With r²SCAN, we obtain for hexagonal Re$_2$GaC [P6$_3$/mmc] a lattice constant a of 2.865 Å, a lattice constant c of 14.04 Å, a density of 15.12 g/cm³, a mean distance to the nearest neighbour of 2.285 Å and a shortest distance from Re to another atom of 2.144 Å.
Calculations on rhombohedral KTiS$_2$ [R3m] with r²SCAN yield a lattice constant a of 3.586 Å, a lattice constant c of 22.17 Å, a density of 3.048 g/cm³, a mean distance to the nearest neighbour of 2.637 Å and a shortest distance between two atoms of 2.495 Å.
With GGA-PBEsol, we obtain for P incorporated on the N sublattice (P$_\text{N}$) in tetragonal FeCo$_2$InN [P4/mmm] (sublattice concentration 1/6) a lattice constant a of 3.851 Å, a lattice constant c of 3.853 Å, a mean distance from the doped site to its 6 nearest neighbours of 2.096 Å and a change in volume per atom of 4.115 %.
Calculations on tetragonal Hf$_2$Pt$_2$InBi [I$\bar{4}$2d] with r²SCAN yield a lattice constant a of 6.409 Å and a lattice constant c of 12.85 Å.
With r²SCAN, we obtain for In incorporated on the Cd sublattice (In$_\text{Cd}$) (next to 4 Te) in monoclinic Cd$_3$Hg$_2$Se$_2$Te$_3$ [Cm] (sublattice concentration 1/9) a lattice constant a of 14.95 Å, a lattice constant b of 4.600 Å, a lattice constant c of 11.04 Å, a mean distance from the doped site to its 4 nearest neighbours of 2.822 Å and a change in volume per atom of 1.013 %.
With r²SCAN, we obtain for monoclinic magnesium germanium nitride [Cm] a lattice constant a of 10.55 Å, a lattice constant b of 3.150 Å, a lattice constant c of 5.733 Å, a density of 4.404 g/cm³, a mean distance to the nearest neighbour of 1.888 Å and a β of the conventional cell of 98.59 °. When MgGeN2 (Pna21) is measured, the density is 4.41 g/cm³ (X-ray density, X-ray powder diffraction).
Calculations on tetragonal NaAg$_4$Cl$_5$ [I4/mmm] (-0.75% uniaxial strain parallel to [001]) with HSE yield a lattice constant a of 3.980 Å, a lattice constant c of 27.83 Å, a density of 4.759 g/cm³, a mean distance to the nearest neighbour of 2.778 Å, a shortest distance from Na to its first shell of neighbours of 2.806 Å and a longest distance from Na to its first shell of neighbours of 2.814 Å.
Calculations on Ag substituting for Zn in Mg5ZnO6 [P4/mmm] (1 in 4) with r²SCAN yield a lattice constant a of 2.993 Å, a lattice constant c of 12.74 Å, a mean distance from the doped site to its 6 nearest neighbours of 2.247 Å and a change in volume per atom of 1.547 %.
With rVV10, we obtain for pyrite-type manganese ditelluride a lattice constant a of 6.748 Å. When it is measured, a = 6.94 Å (cP12).
With GGA-PBEsol, we obtain for Sc6As5Se [C2/m] a lattice constant a of 6.624 Å, a lattice constant b of 11.47 Å, a lattice constant c of 6.625 Å, a density of 5.062 g/cm³, a mean distance to the nearest neighbour of 2.684 Å and a β of the conventional cell of 109.5 °.
Calculations on hexagonal K$_3$SmGa$_3$B$_{12}$S$_{12}$I [P6$_3$22] with r2SCAN-L yield a lattice constant a of 12.905 Å and a lattice constant c of 9.314 Å. Measurements on it find a = 12.921, c = 9.318 Å (293 K, diffraction).
Calculations on tetragonal MgCu$_2$GeTe$_4$ [I$\bar{4}$2m] (pressurized to 2 GPa) with r²SCAN yield a lattice constant a of 6.096 Å, a lattice constant c of 11.80 Å, a density of 5.559 g/cm³, a mean distance to the nearest neighbour of 2.579 Å, a shortest distance from Ge to its first shell of neighbours of 2.610 Å and a longest distance from Ge to its first shell of neighbours of 2.610 Å.